DFT results

With r2SCAN+D4, we obtain for scandium thiophosphate (C2/m, monoclinic) a formation energy of -1.08 eV per atom. With r2SCAN+U, we obtain for KCuMn2O6 (Cmcm, orthorhombic) a formation energy of -1.66 eV per atom. With PBEsol, we obtain for iridium dioxide (P-3m1, trigonal) a formation energy of -0.60 eV per atom. In the lab, IrO2 (P42/mnm) shows a formation enthalpy of -243 kJ/mol (298 K, Barin thermochemical tables). Calculations on CoScAlO4 (R3m, rhombohedral) with r2SCAN+U yield a formation energy of -2.96 eV per atom. Calculations on NiTi2N3 (C2/m, monoclinic) with r²SCAN yield a formation energy of -1.22 eV per atom. With PBE, we obtain for Y2Mn3IrSi4 (C2/m, monoclinic) a formation energy of -0.73 eV per atom. With rev-vdW-DF2, we obtain for tin(II) sulfide (Ama2, orthorhombic) a formation energy of -0.53 eV per atom. As measured, SnS (Pnma) has a formation enthalpy of -100 kJ/mol (298 K). Calculations on double perovskite Cs2NaSbCl6 (Fm-3m, cubic) with HSE06 yield a formation energy of -1.65 eV per atom.